First-principles data

| crystal | space group | case | theory | remark | result | experiment |
|---|---|---|---|---|---|---|
| orthorhombic BaNi₂Al | Pmmn | - | DFT-r2SCAN | - | minimum Ni–Al interatomic distance 2.42 angstrom; minimum Ba–Ni interatomic distance 3.05 angstrom | - |
| trigonal GdHBrCl | P3̄m1 | - | DFT-HSE06 | - | theoretical direct gap Eg^dir 4.89 eV | - |
| rhombohedral InSbSe₂ | R3̄m | - | RPA@r²SCAN | doubtful: it includes the strain energy of another functional's geometry | ΔHf -0.3 eV atom⁻¹ | - |
| Fm-3m Al(111) on Fm-3m Na2Se(111) | - | - | r²SCAN+rVV10 | this method failed a lab check: work of separation | work of interfacial separation 0.372 J/m² | - |
| AgSeCl4 | C2/c | - | DFT-HSE06 | - | largest sphere-integrated Se moment magnitude 0.33 μ_B | - |
| tetragonal NaZnP | P4/nmm | - | DFT-r2SCAN | - | Vzz(Na) -0.064 ×10²¹ V/m²; asymmetry parameter of the electric field gradient at Na 0.00; modulus of the sodium nuclear quadrupole coupling e²Qq/h 0.160 MHz; highest ν_NQR(Na) 0.080 MHz; Vzz(Zn) -0.69 ×10²¹ V/m²; asymmetry parameter of the electric field gradient at Zn 0.00 | - |
| triclinic BaSi₇P₁₀ | P1 | - | DFT-r2SCAN | - | minimum Si–P interatomic distance 2.19 angstrom; minimum Ba–P interatomic distance 3.43 angstrom | - |
| hexagonal SrCaGa₄ | P6/mmm | - | DFT-r2SCAN | - | √⟨v_F²⟩ 5.87 10⁵ m/s; plasma energy along the a direction 4.40 eV; ωp (E ∥ b) 4.40 eV; intraband plasma frequency for c-axis polarisation 2.91 eV | - |
| orthorhombic NaCd₃O₄ | Cmmm | - | DFT-r2SCAN | - | largest atom-resolved magnetic moment 0.31 μ_B; net magnetization 0.11 T; Fermi-level spin polarization magnitude 94 %; ferromagnetic stabilization energy relative to the lowest competing magnetic order 6 meV per magnetic atom | - |
| orthorhombic HfGeO₄ | P2₁2₁2 | - | DFT-PBEsol | - | mean atomic volume 11 Å³/atom | HfGeO4 (I41/a): volume 10.34 Å³/atom (diffraction) |
| emplectite BiCuS₂ (001)/tetragonal Nd₂O₂Te (103) heterostructure | - | - | r²SCAN+rVV10 with HSE06 band edges | 4f levels left out | VBO (film relative to the substrate) -0.84 eV; CBO (film relative to the substrate) -1.81 eV | - |
| tetragonal Cd₄OF₆ | P4₂/nmc | - | DFT-r2SCAN | - | ⟨V_Bader⟩(Cd) 14.5 Å^3; ⟨V_Bader⟩(O) 15.1 Å^3; ⟨V_Bader⟩(F) 13.2 Å^3 | - |
| olivine-type Mg₂GeS₄ | - | - | DFT-r2SCAN | - | formation energy relative to the convex hull 0.0 meV/atom; E_coh per atom 3.90 eV atom⁻¹; mass density 2.87 g/cm³ | - |
| hexagonal SrPdSb | P6₃/mmc | - | r²SCAN+rVV10 | - | ΔHf -1.0 eV atom⁻¹ | - |
| rhombohedral BaPtSn₂ | R3̄m | - | DFT-r2SCAN | - | ⟨V_Bader⟩(Ba) 29.5 Å^3; ⟨V_Bader⟩(Pt) 28.8 Å^3; ⟨V_Bader⟩(Sn) 27.9 Å^3 | - |
| orthorhombic Ca₃Au₆Si₅Ge | Fmm2 | - | DFT (LDA) | doubtful: it includes the strain energy of another functional's geometry | ΔH_mix relative to CaAu₂Ge₂ (I4/mmm) and CaAu₂Si₂ (I4/mmm) -0.993 meV/atom | - |
| orthorhombic Ca₃VN₃ (010) deposited on α-Cr₂O₃ (0001) | - | - | r²SCAN+rVV10 | - | work of interfacial separation 2.27 J/m²; shortest interatomic distance across the interface 1.96 angstrom; interface dipole Δ -1.43 eV | - |
| trigonal V₄Al₂CN | P3̄m1 | - | DFT-r2SCAN | - | shear modulus G 138 GPa; Young's modulus 333 GPa; Poisson's ratio ν 0.21; mass density 5.05 g/cm³; modulus of hydrostatic compression 189 GPa; universal anisotropy factor AU 0.12 | - |
| orthorhombic Sr₃Al₂N₄ | Pnna | n-type carriers | r²SCAN + spin-orbit coupling | - | (S²σ/τ)_max at T = 300 K 2.5 ×10¹⁰ W/(m K² s); (S²σ/τ)_max at T = 600 K 6.6 ×10¹⁰ W/(m K² s); (S²σ/τ)_max at T = 900 K 11 ×10¹⁰ W/(m K² s) | - |
| Ta2RuSi | P42/n | - | DFT-r2SCAN | - | theoretical band gap 0.0 eV | - |
| trigonal GeBi₄Te₇ | P3̄m1 | - | r²SCAN+rVV10 | - | mean atomic volume 33 Å³/atom | - |
| monoclinic CsKZrS₃ | C2/c | Ba(K), optimal growth conditions for forming the defect | r²SCAN+rVV10 with HSE06 band edges | further charges may be stable | defect formation energy of the +1 charge state for EF at the valence band edge -1.61 eV; defect formation energy of the 0 charge state for EF at the valence band edge 0.69 eV | - |
| trigonal Rb₃Na₂UF₉ | P3̄m1 | - | r²SCAN+U shifted to the HSE06 gap | - | long-wavelength refractive index 1.45; clamped-ion dielectric permittivity ε(∞) 2.10; 589 nm refractive index 1.46; birefringence in the long-wavelength limit 0.014; optical anisotropy Δn (589 nm) 0.014; Vd 77 | - |
| MoN (101̄1) (δ-MoN structure)–Pt (111) interface | - | - | r²SCAN+rVV10 | this method failed its lab check | work of separation (WoS) 3.79 J/m²; work of adhesion Wad (at most 2γ_metal) 3.79 J/m² | - |